First-principles data

* copper diphosphide (P2_1/c, #14): DFT (PBEsol) (remark: without LO-TO splitting) ω_max(Γ) 488 cm-1; vs measured: CuP2 (monoclinic, P21/c): highest zone-centre phonon = 496 cm⁻¹ (film, 300 K, Raman)
* Li2CuAs (P6_3/mmc, #194): DFT (PBEsol) (remark: without LO-TO splitting) ω_max(Γ) 429 cm-1
* hcp Cd (P63/mmc): r2SCAN meta-GGA (remark: without LO-TO splitting) ω_max(Γ) 91 cm-1
* zinc-blende BeSe (F-43m), at 12 GPa: DFT-LDA (remark: without LO-TO splitting) ω_max(Γ) 606 cm-1; vs measured: BeSe (F-43m): highest zone-centre phonon = 501 cm⁻¹ (film, Raman scattering)
* δ′-NbN (P63/mmc): PET-OMAD-S (machine-learned potential) (remark: without LO-TO splitting) ω_max(Γ) 657 cm-1
* potassium iodide (Fm-3m, #225), under 3 GPa: PET-OMAD-S (machine-learned potential) (remark: without LO-TO splitting) ω_max(Γ) 140 cm-1; vs measured: KI (Fm-3m): highest zone-centre phonon = 101 cm⁻¹ (film, far-infrared transmission)
* HfMoSi4 (P4/mmm, #123): DFT (PBEsol) (remark: without LO-TO splitting) ω_max(Γ) 375 cm-1
* hexagonal close-packed yttrium, (0001) in-plane biaxial strain of +0.5%: MEAM (force field) (remark: without LO-TO splitting) ω_max(Γ) 138 cm-1
* KScO2 (R-3m, #166): PET-OMAD-S (machine-learned potential) (remark: without LO-TO splitting) ω_max(Γ) 514 cm-1
* TiWAl2 (P4/mmm, #123), lattice fixed to that of TiCuAl2: DFT (PBEsol) (remark: without LO-TO splitting) ω_max(Γ) 396 cm-1
* TiMo2 (I4/mmm, #139), lattice fixed to that of WMo2: PET-MAD-S 1.6 (machine-learned potential) (remark: without LO-TO splitting) ω_max(Γ) 265 cm-1
* cubic BAs (F-43m): DFT (PBEsol) (remark: without LO-TO splitting) ω_max(Γ) 691 cm-1; vs measured: highest zone-centre phonon = 697.7 cm⁻¹ (zinc blende, single crystal, Raman spectroscopy)
* LaZn (Pm-3m, #221): DFT (PBEsol) (remark: without LO-TO splitting) ω_max(Γ) 122 cm-1
* Sr2IrNbO6 (I4/m, #87): r²SCAN+rVV10 (remark: without LO-TO splitting) ω_max(Γ) 825 cm-1
* TaW2 (I4/mmm, #139): DFT (PBEsol) (remark: without LO-TO splitting) ω_max(Γ) 211 cm-1
* galena (lead sulphide) (Fm-3m, #225): DFT (PBEsol) (remark: without LO-TO splitting) ω_max(Γ) 69 cm-1; vs measured: highest zone-centre phonon = 65 cm⁻¹ (at 300 K)
* SrCaAs2 (P-62m, #189): r²SCAN+rVV10 (remark: without LO-TO splitting) ω_max(Γ) 240 cm-1
* rock-salt TaC (Fm-3m), at 2 GPa: DFT (PBEsol) (remark: without LO-TO splitting) ω_max(Γ) 572 cm-1
* ScYAl2N4 (P4mm, #99): MACE-MPA-0+D3(BJ) (machine-learned potential) (remark: without LO-TO splitting) ω_max(Γ) 788 cm-1
* hcp titanium, (0001) in-plane biaxial strain of -2.4%: GFN1-xTB (tight binding) (remark: without LO-TO splitting) ω_max(Γ) 304 cm-1
* Mo2SbP (P-6m2, #187): r2SCAN meta-GGA (remark: without LO-TO splitting) ω_max(Γ) 395 cm-1
* O3-NaRhO2: DFT (PBEsol) (remark: without LO-TO splitting) ω_max(Γ) 517 cm-1
* AgCuSn2 (P-3m1, #164): MACE-MPA-0 (machine-learned potential) (remark: without LO-TO splitting) ω_max(Γ) 164 cm-1
* trisodium orthovanadate (P-42_1c, #114): r2SCAN meta-GGA (remark: without LO-TO splitting) ω_max(Γ) 908 cm-1